Computed values

* Ba2Si (Pnma), electrons: HSE06 + SOC Seebeck coefficient at 900 K (doping 1e+18 per cm³) -69 μV/K, Seebeck coefficient at 900 K (doping 1e+19 per cm³) -187 μV/K, Seebeck coefficient at 900 K (doping 1e+20 per cm³) -159 μV/K, Seebeck coefficient at 900 K (doping 1e+21 per cm³) -79 μV/K
* SnTiO4 (I41md, no. 109), F-for-O substitution, 8b site (0, 0.2, 0.24), under growth conditions most favorable to the defect: r2SCAN with HSE06 band edges (remark: further charges may be stable) formation energy with Fermi level at valence band top (charge +1) -2.72 eV, formation energy with Fermi level at valence band top (charge 0) 0.39 eV
* aluminum chloride (C2/m, no. 12): r2SCAN+rVV10 exfoliation energy 12.1 meV/Å²
* PtCu2Y2Sr2BaO10 (Cm, no. 8): DFT-r2SCAN theoretical band gap 1.43 eV
* Sn2NbTa5 (P-4m2, no. 115): DFT-r2SCAN states at Fermi level with spin-orbit coupling 1.16 per eV per atom
* ceria (CeO2), +1% biaxial strain parallel to (111): PET-OMat-S+D3(BJ) (machine-learned potential) (remark: without LO-TO splitting) top optical phonon 423 cm⁻¹ [observed: unstrained CeO2 (cubic fluorite, Fm-3m): highest zone-centre phonon = 464 cm⁻¹ (ceramic, 300 K, Raman scattering)]
* Ti0.125V0.875O2 (Pmma, no. 51), chemically disordered alloy: DFT-HSE06 (remark: The cell didn't keep the structure that is given, since the atoms of one kind of site moved 0.17 Å together, so its values are those of a distorted form) theoretical band gap 1.98 eV
* AlZn2CuS4 (I-42m, no. 121), Pb-for-Al substitution, 1 out of 5: DFT-HSE06 theoretical widest gap near the Fermi level 1.620 eV, theoretical gap between filled and empty levels 0.593 eV, net spin moment of the cell 1 μB, largest spin moment on one atom 0.146 μB